Computed values

formula  space group  system  expt.  functional  remark  result
orthorhombic MnTbO$_3$  -  -  smallest direct gap 1.7 eV (single crystal, 295 K, ellipsometry)  optB88-vdW  4f levels left out  theoretical least direct gap 0.68 eV
a-Ge$_{0.7}$Si$_{0.3}$O$_2$ on top of Ge$_7$Sn  -  -  -  r2SCAN with hybrid band edges  a learned potential made the glass; this method failed its lab check  electron barrier 2.435 eV; hole barrier 4.993 eV
high-pressure clinoenstatite (MgSiO3)  C2/c  holes  -  HSE06 with spin–orbit coupling  -  highest power factor over relaxation time (300 K) 19 ×10¹⁰ W/(m K² s); highest power factor over relaxation time (600 K) 33 ×10¹⁰ W/(m K² s); highest power factor over relaxation time (900 K) 35 ×10¹⁰ W/(m K² s)
CaHf15O31  P1  -  -  DFT (r2SCAN)  -  electron mass (along a) 1.5 m_e; electron mass (normal to the ac plane) 6.0 m_e; electron mass (along c) 21 m_e
ZnTe  F-43m  interstitial H next to interstitial H  -  hybrid DFT (HSE06)  shallow levels aren't counted  only stable charge 0 e
β-Ga2O3  C2/m  N on O's site next to N on O's site  -  hybrid DFT (HSE06)  shallow levels aren't counted  highest stable charge 3 e; lowest stable charge -2 e
BiInSc$_6$  P4/mmm  -  -  DFT (r2SCAN)  -  magnetisation 0.33 T; spin polarisation at Fermi level 58 %
W$_{12}$Si$_{23}$Bi$_4$As  I4/mmm  -  -  Meep, on r2SCAN  -  wire-grid extinction ratio at 365 nm 46.9 dB; wire-grid transmittance at 365 nm 60 %
Rb2NaUI6  P21/c  -  -  r2SCAN+U  -  site moments (U) 2.86 μB
Ni$_8$Sc$_3$Sb  R3m  -  -  DFT (r2SCAN)  -  mean Bader basin volume (Sc) 10.4 Å³; mean Bader basin volume (Ni) 13.6 Å³; mean Bader basin volume (Sb) 20.7 Å³
Ni$_3$YP$_2$  C2/m  -  -  DFT (r2SCAN)  -  reflectance (450 nm) 41 %; reflectance (550 nm) 44 %; reflectance (633 nm) 46 %; reflectance (650 nm) 46 %
Al$_6$Ge$_5$  R$\bar{3}$c  CB electrons  -  r2SCAN with spin–orbit coupling  The undoped crystal's own electrons and holes change the coefficient by 10 μV/K or more up to 10¹⁸ per cm³ at 600 K and up to 10¹⁹ at 900 K, and the second set's often at heavier doping and lower temperature too. Those values hang on the gap, and on giving electrons and holes the same relaxation time. r2SCAN usually makes a gap too narrow. HSE06 gives these bands a gap of 0.78 eV  Seebeck coefficient at 300 K (doping 1e+18 per cm³) -546 μV/K; Seebeck coefficient at 300 K (doping 1e+19 per cm³) -350 μV/K; Seebeck coefficient at 300 K (doping 1e+20 per cm³) -174 μV/K; Seebeck coefficient at 300 K (doping 1e+21 per cm³) -53 μV/K
Ag$_3$Cs$_3$As$_2$  R$\bar{3}$m  -  -  MACE-MPA-0 (machine-learned potential)  -  volume 35 Å³/atom
delafossite PdCoO$_2$  R$\bar{3}$m  -  -  PBE0  -  elastic constant C33 652 GPa; elastic constant C44 67.4 GPa; elastic constant C66 108 GPa
NbHfSi$_2$  P2$_1$/m  -  -  DFT (r2SCAN)  -  formation energy -0.7 eV/atom
Sn$_2$Ir  Fm$\bar{3}$m  -  volume 21.22 Å³/atom (diffraction)  DFT (r2SCAN)  -  volume 22 Å³/atom
α-VAgO$_3$  C2/c  -  VAgO3 (orthorhombic): density 5200 kg/m³  DFT (r2SCAN)  -  shear modulus 9.8 GPa; Young's modulus 27.2 GPa; Poisson ratio 0.39; density 4.76 g/cm³; hydrostatic bulk modulus 35.8 GPa; universal anisotropy index 3.1
Li3CaCrN3  R-3  -  -  DFT (r2SCAN)  -  formation energy -0.9 eV/atom
Zr2Ni2InSb  I-42d  -  -  r2SCAN with spin–orbit coupling  The undoped crystal's own electrons and holes change the coefficient by 10 μV/K or more up to 10¹⁹ per cm³ at 600 K and up to 10²⁰ at 900 K, and the second set's often at heavier doping and lower temperature too. Those values, of which some even have their sign reversed, hang on the gap, and on giving electrons and holes the same relaxation time. HSE06 gives these bands a gap of 0.58 eV  undoped Seebeck coefficient with scattering by density of states (300 K) -898 μV/K; undoped Seebeck coefficient with scattering by density of states (600 K) -493 μV/K; undoped Seebeck coefficient with scattering by density of states (900 K) -357 μV/K
Lu2Be2GeO7  P-421m  -  -  DFT (r2SCAN)  -  shear modulus 89 GPa; Young's modulus 226 GPa
α-Al$_2$O$_3$  R$\bar{3}$c  defect pair of carbon incorporated on the aluminum sublattice and a missing aluminum atom  -  DFT (r2SCAN)  -  transition level above valence band (+3/+2) -0.43 eV; transition level above valence band (+2/+1) 0.11 eV; transition level above valence band (+1/0) 0.42 eV; transition level above valence band (0/-1) 0.81 eV; transition level above valence band (-1/-2) 1.17 eV
ZnPtMg$_2$  Pmmn  -  -  DFT (r2SCAN)  -  electrons per atom (filled shells, Pt 5d) 9.4; band centre from the Fermi level (filled shells, Pt 5d) -3.46 eV; electrons per atom (filled shells, Zn 3d) 10; band centre from the Fermi level (filled shells, Zn 3d) -7.71 eV
Nb$_7$Sr$_9$O$_{24}$  R$\bar{3}$  -  -  DFT (r2SCAN)  -  bulk modulus 159 GPa
C$_4$F$_{12}$P$_2$  P$\bar{1}$  -  -  PBEsol+D3(BJ)  doubtful: it includes the strain energy of another functional's geometry  formation energy -1.4 eV/atom